Simulation summary

r2SCAN+U run on MgZnNiF6 in P-31c, trigonal finished: r.m.s. amplitude of thermal vibration of Mg along the c-axis at T = 298 K = 0.090 Å, √⟨u_⊥c²⟩ of Mg at 298 K = 0.075 Å, r.m.s. amplitude of thermal vibration of Zn along the c-axis at T = 298 K = 0.097 Å, √⟨u_⊥c²⟩ of Zn at 298 K = 0.075 Å, r.m.s. amplitude of thermal vibration of Ni along the c-axis at T = 298 K = 0.071 Å, √⟨u_⊥c²⟩ of Ni at 298 K = 0.072 Å
DFT-r2SCAN run on TaNbAu6Zn4 in P4/mmm, tetragonal, under 10 GPa finished: electronic DOS in a window of about ±0.4 eV centered on the Fermi energy = 0.376 states/eV per atom
PET-MAD-S 1.6 (machine-learned potential) run on Sn2ZnN in C2/m, monoclinic (remark: without LO-TO splitting) finished: highest Γ-point phonon frequency = 175 cm-1
DFT-r2SCAN run on CaNbPd6 in P4/mmm, tetragonal finished: magnitude of C_Q(Nb) = 10.1 MHz, highest-frequency Nb NQR line = 1.68 MHz
r2SCAN+rVV10 run on amorphous Ta41Zr35Ti24 oxide (remark: a learned potential made the glass) finished: mass density = 6.272 g/cc, Young's modulus (Y) = 117.144 GPa, mean coordination of the cations = 5.952, bond length (mean) = 2.023 Å, formation energy E_f = -3.302 eV atom⁻¹
r2SCAN+rVV10 run on In4I3Cl in Cmmm finished: a-axis electron effective mass = 0.28 mₑ, electron effective mass along the b axis = 0.31 mₑ, effective mass of electrons along the crystallographic c axis = 0.32 mₑ
DFT-HSE06 run on Ti2Si in I4/mcm finished: lowest zone-center optical phonon frequency (negative if imaginary) = 145.7 cm-1
DFT-HSE06 run on Mo3Si5C8 in R3m, rhombohedral finished: electronic DOS in a window of about ±0.4 eV centered on the Fermi energy = 0.230 states/eV per atom
DFT-r2SCAN run on Zr5Ru4Pt in P4/mmm, tetragonal finished: Zr 4d partial density of states at the Fermi level per eV per Zr atom = 0.57, Ru 4d partial density of states at the Fermi level per eV per Ru atom = 0.39, Pt 5d partial density of states at the Fermi level per eV per Pt atom = 0.72
PET-OMAD-S (machine-learned potential) run on Ta6V2Au in Immm finished: ΔH_f = 0.0 eV atom⁻¹
DFT-r2SCAN run on Ti5AlPb2 in I4/mcm, tetragonal finished: Ti 3d partial density of states at the Fermi level per eV per Ti atom = 1.08, Al 3p partial density of states at the Fermi level per eV per Al atom = 0.18, Pb 6s partial density of states at the Fermi level per eV per Pb atom = 0.014, Pb 6p partial density of states at the Fermi level per eV per Pb atom = 0.14
r2SCAN+rVV10 run on C8H13NO7 in P-1, triclinic finished: volume per atom = 8 A^3/atom
r2SCAN+U run on maricite NaNiPO4 in Pnma finished: energy separation to the next valence band of the same spin = 0.00 eV
DFT-r2SCAN run on LaFe2Ge in R-3m, rhombohedral finished: ρ = 6.844 g/cc, nearest-neighbor distance averaged over all atoms = 2.544 Å, Ge–neighbour distance averaged over the 6 closest atoms = 2.449 Å
r2SCAN+rVV10 run on rhombohedral GST124(0001) deposited on hexagonal BaAgSb(0001) finished: ideal work of separation (W_sep) = 0.485 J m-2, shortest interfacial contact distance = 3.31 Å, interface dipole barrier = 2.53 eV
rVV10 run on H5NF2 in Imm2, orthorhombic finished: volume per atom = 9 A^3/atom [experiment: H5NF2 (Pmna): volume 7.87 Å³/atom (diffraction)]
DFT-r2SCAN run on NaSbO2F2 in P2_1/c, monoclinic finished: DOS effective mass m_d* of the conduction band = 0.60 mₑ, conduction-band effective DOS at room temperature = 1.2e+19 per cm³, spacing of the two lowest CBs = 2.24 eV, hole effective mass = 19 mₑ, m_h* (DOS) = 27 mₑ, 300 K effective density of valence-band states N_V = 3.6e+21 per cm³
r2SCAN+rVV10 run on tetragonal indium(101) deposited on cubic copper(I) iodide (111)B, fit 3 (remark: this method failed a lab check: work of separation) finished: ideal work of separation (W_sep) = 0.497 J m-2
SevenNet-l3i5 (machine-learned potential) run on Y3Sc2Al2N7 in I4/mmm, tetragonal finished: ΔH_f = -1.4 eV atom⁻¹
DFT-r2SCAN run on Ba2CeRhO6 in Fm-3m, cubic finished: NN Rh–O separation = 1.99 Å, NN Ce–O separation = 2.21 Å, NN Ba–O separation = 2.97 Å
r2SCAN shifted to the HSE06 gap run on Na3US4 in Cmmm, orthorhombic finished: RI at 589 nm (along a) = 2.14, real part of the refractive index for E ∥ b at 589 nm = 2.47, index of refraction for c-polarized light (589 nm) = 2.36
HSE06 with r2SCAN's spin-orbit shift run on monolayer ZrSeS stacked on monolayer MoTeSe finished: computed energy gap of MoTeSe = 1.592 eV, computed energy gap of ZrSeS = 1.376 eV
r2SCAN+rVV10 run on Ag3InAl2Se6 in I-4, tetragonal finished: principal component of the electric field gradient at the indium site = -1.34 ×10²¹ V/m², indium electric field gradient (EFG) asymmetry parameter = 0.76, magnitude of C_Q(In) = 25.1 MHz, highest-frequency In NQR line = 3.98 MHz
Boltzmann equation in r2SCAN+rVV10, with Hf's mass set to 91.2 run on LiHfZrRh2CuSn2 in R3m, rhombohedral, temperature: 300, mass of: Hf, mass: 91.2 finished: coherence fraction κ_C/(κ_P + κ_C) at room temperature from r2SCAN BTE calculations with one element's mass modified = 11.84 %, 4-phonon to total scattering rate ratio τ_4ph⁻¹/τ_tot⁻¹ for heat-carrying modes with one element's mass rescaled (phonon BTE, r2SCAN, 300 K) = 20.6 %, mean free path above which phonons carry half of the heat at room temperature (Boltzmann transport equation, r²SCAN, altered mass for one element) = 12.6 nm, BTE-calculated LTC along the a axis at room temperature using r2SCAN with one element assigned a different mass = 2.15 W m-1 K-1, b-axis lattice thermal conductivity at room temperature (BTE, r2SCAN) with the atomic mass of one element changed = 2.15 W m-1 K-1, c-axis lattice thermal conductivity at room temperature from the Boltzmann transport equation in r2SCAN with the atomic mass of one element altered = 2.35 W m-1 K-1
DFT-r2SCAN run on YCoSn in Pnma finished: magnetic moment = 0.0 μB/atom
DFT-HSE06 run on AuPO4 in C2/c finished: computed band gap E_g = 3.6 eV
r2SCAN+rVV10 with HSE06 band edges run on rhombohedral calcium stannate (0001)/rhombohedral lanthanum aluminate (0001) junction finished: valence-band edge of CaSnO3 above that of LaAlO3 = 0.162 eV, conduction-band edge of CaSnO3 above that of LaAlO3 = -0.278 eV
DFT-r2SCAN run on La3Cu3Sb4 in I-43d, cubic finished: lanthanum phonon band centre = 107 cm-1, copper phonon band centre = 129 cm-1, antimony phonon band centre = 116 cm-1
r2SCAN+U shifted to the HSE06 gap run on Cr4Zr3NbF24 in Pm finished: RI (long-wavelength limit) = 1.48, optical permittivity ε_opt = 2.19, n at 589 nm = 1.51, static electronic birefringence = 0.031, optical birefringence at 589 nm = 0.048, direct-transition absorption onset at α = 1 × 10⁴ cm⁻¹ = 2.98 eV
DFT-r2SCAN run on orthorhombic barium lead oxide finished: elastic constant C44 = 50.9 GPa, elastic constant C55 = 23.7 GPa, elastic constant C66 = 21.5 GPa
r2SCAN+U+rVV10 run on C10H22MnN4O16P4 in P-1, triclinic finished: volume per atom = 9 A^3/atom [experiment: volume 9.59 Å³/atom (291 K, diffraction)]
r2SCAN with spin–orbit coupling run on Co2Si-type distrontium germanide (remark: The undoped crystal's own electrons and holes change the coefficient by 10 μV/K or more up to 10¹⁸ per cm³ at 600 K and up to 10¹⁹ at 900 K, and the second set's often at heavier doping and lower temperature too. Those values, of which some even have their sign reversed, hang on the gap, and on giving electrons and holes the same relaxation time. r2SCAN usually makes a gap too narrow) finished: undoped conductivity σ along lattice vector a divided by scattering time τ at 600 K = 0.0067 ×10¹⁸ per Ω m s, undoped conductivity σ along lattice vector a divided by scattering time τ at 900 K = 0.10 ×10¹⁸ per Ω m s, intrinsic electrical conductivity in the b direction divided by the relaxation time at 600 K = 0.018 ×10¹⁸ per Ω m s, intrinsic electrical conductivity in the b direction divided by the relaxation time at 900 K = 0.28 ×10¹⁸ per Ω m s, c-axis electrical conductivity per relaxation time σ/τ of the undoped material at 600 K = 0.0043 ×10¹⁸ per Ω m s, c-axis electrical conductivity per relaxation time σ/τ of the undoped material at 900 K = 0.079 ×10¹⁸ per Ω m s